Calculated properties

At the mBEEF level, barium gold gallium germanide (BaAu2GaGe) in I-4m2 (-1.5% equibiaxial strain in (110)) shows a cell volume per atom of 22.5 Å^3/atom.
According to r²SCAN, Ti6BBi2 in P-62m has a modulus of elasticity in shear of 68.1 GPa, an E-modulus of 171 GPa, a Poisson's ratio ν of 0.26, a calculated density of 7.55 g cm⁻³, a bulk modulus −V(∂P/∂V) of 117 GPa and an A^U of 0.09.
At the r2SCAN+U level, Ni5MnO4(BO3)2 in Pmc21 shows a worst-axis ρ_0λ of 115 ×10⁻¹⁶ Ω m² and a degree of spin polarization of the current of 100 %.
According to r²SCAN, magnesium molybdenum sulfide (MgMo3S4) in P-1 has a modulus of elasticity in shear of 50.1 GPa, an E-modulus of 127 GPa, a Poisson's ratio ν of 0.27, a calculated density of 5.15 g cm⁻³, a bulk modulus −V(∂P/∂V) of 91.5 GPa and an A^U of 0.87.
At the r²SCAN level, ZrPt9Al2 in P4/mmm shows a NN Pt–Al separation of 2.72 Å, a first-neighbor distance r(Pt–Pt) of 2.75 Å and a NN Zr–Pt separation of 2.79 Å.
According to r2SCAN with HSE06 band edges, the PtGe/GaSb(110) contact (remark: this method failed a lab check: a barrier's change between two contacts on one III–V crystal; this method failed a lab check: a barrier's change between two nitrides or other such compounds on Si or Ge) has an electron injection barrier of 0.43 eV and a hole injection barrier of 0.11 eV.
According to r²SCAN, CuAs2O4 in P42/mbc has a T_Curie of 15 K, a mean-field critical temperature of 37 K, a θ_CW of 37 K, a spin-wave bandwidth of 49 meV, a spin-wave stiffness constant D of 24 meV Å² and a micromagnetic exchange stiffness of 0.09 pJ/m. Experiment gives it a Curie temperature of 7.4 K (by heat capacity, on randomly oriented crystals) and a Curie-Weiss temperature of 39 K (from the magnetic susceptibility, on randomly oriented crystals).
According to HISS, LaAlSeS in Pm (under biaxial strain of +1.6% in the (001) plane, other dimensions fixed) has a calculated direct band gap of 1.673 eV, an elastic strain energy of 5.806 meV/atom and a ⟨σ_∥⟩ (tension positive) of 2.386 GPa.
According to r²SCAN, intermetallic SrCoSn2 in Cmcm has a NN Co–Sn separation of 2.66 Å and a NN Sr–Co separation of 3.26 Å.
At the r2SCAN+D4 level, potassium gold phosphide (K3Au3P2) in R-3m shows a frequency of the lowest Γ-point optical mode (negative values denote imaginary frequencies) of 44.29 1/cm, a direction-averaged optical dielectric constant of 7.636 and a n_∞ (orientational average) of 2.763.
At the r2SCAN+rVV10 level, TiN(001) on Ta-ended TaN(0001) (ε-TaN structure) shows an interfacial work of separation of 3.67 J m⁻², a W_ad (capped at 2γ_metal) of 3.56 J m⁻² and an interface distance d_int of 2.07 Å.
According to r²SCAN, intermetallic VRhGa2 in P4/mmm has an optical dielectric constant (real part, 633 nm) of 0.07 and an imaginary permittivity ε″ at 633 nm of 21.